Simulation summary

monoclinic HfS3Tl2 (P21/m, #11) / r2SCAN+rVV10, averaged at 300 K / average hole effective mass: 0.42 m0
cubic boron nitride (F-43m, #216), -2% biaxial strain in the (001) plane / PBEsol on HSE06 bands + spin-orbit coupling / isotropically averaged electron mobility μ_e at 300 K: 1496 cm2/V·s / average in-plane electron mobility at 300 K (strain plane): 1276 cm2/V·s / μ_n (300 K, normal to strain plane): 1935 cm2/V·s / μ_p at 300 K (isotropic average): 642.0 cm2/V·s / average μ_h in the strain plane at 300 K: 598.6 cm2/V·s / hole mobility μ_⊥ at 300 K (perpendicular to the strain plane): 728.7 cm2/V·s [experiment: BN (cubic, F-43m): hole mobility 500 cm²/(V s) (5e+18 carriers per cm³, Hall mobility, p-type); BN (zincblende, F-43m): electron mobility 200 cm²/(V s) (n-type, highest achieved, donor density 6e16 cm-3)]
triclinic zinc cadmium selenocyanate (P1, #1) / r²SCAN / V/N: 24.4 Å³/atom [experiment: CdZn(SeCN)4 (I-4): volume 21.24 Å³/atom (291 K, diffraction)]
hexagonal AsPtSr (P63/mmc, #194) / GGA-PBEsol / phonon-limited resistivity along the most conductive direction at 300 K: 35.21 μΩ-cm / resistivity anisotropy ρ_max/ρ_min: 10.15 / electron-phonon resistivity at 77 K in the Ziman approximation: 10.77 μΩ-cm / phonon-limited (1/ρ)(dρ/dT) at T = 300 K: 0.34 % per K / τ_Drude(300 K): 4.4 fs / unscreened plasma energy ħω_p calculated with the PBEsol functional: 4.72 eV
rhombohedral BaCa4Te5 (R-3m, #166) / G0W0 with spin-orbit coupling / calculated band-gap energy: 2.65 eV
orthorhombic CuS4SnV (Imma, #74) / r²SCAN / max. atomic moment: 1.72 μ_B / saturation magnetization: 0.00 T / absolute spin polarisation at the Fermi level: 0.0 % / energy gain of the FM state over the most stable alternative spin configuration: -37 meV per magnetic atom
TiFe (Pm-3m), on the lattice of TiRe / GGA-PBEsol / stiffness matrix element C44: 44.15 GPa / maximum local spin moment: 0.000 μ_B / Poisson's ratio ν_H in the Hill approximation: 0.228 / longitudinal acoustic velocity (polycrystalline average): 5.537 km/s / polycrystalline shear wave velocity: 3.287 km/s / elastic Debye temperature θ_D: 443.0 K [experiment: unstrained TiFe (B2 (CsCl type), Pm-3m): C44 74.9 GPa (ultrasonic resonance and velocity); unstrained TiFe (CsCl type, Pm-3m): Debye temperature 529 K (Mossbauer lattice temperature from 78-295 K slope, bare Fe atom mass assumed, 57Fe Mossbauer recoil-free fraction)]
tetragonal AgSeTl (P4/nmm, #129) / r2SCANh / magnetization M: 0.00 μB per atom